r²SCANh run on Mn5O8 (C2/m, #12) finished: largest atomic magnetic moment = 4.08 Bohr magnetons, net magnetization = 0.00 T, energy of the lowest non-ferromagnetic order relative to the ferromagnetic state = -23 meV per magnetic atom [expt.: ordered moment 2.4 μB (for Mn, 9 K, neutron powder diffraction)]
r2SCAN meta-GGA run on Y3IrPtAgIn3 (P-6) finished: single-crystal elastic constant C11 = 154 GPa, single-crystal elastic constant C12 = 68.4 GPa, single-crystal elastic constant C13 = 83.9 GPa, single-crystal elastic constant C33 = 118 GPa, single-crystal elastic constant C44 = 55.7 GPa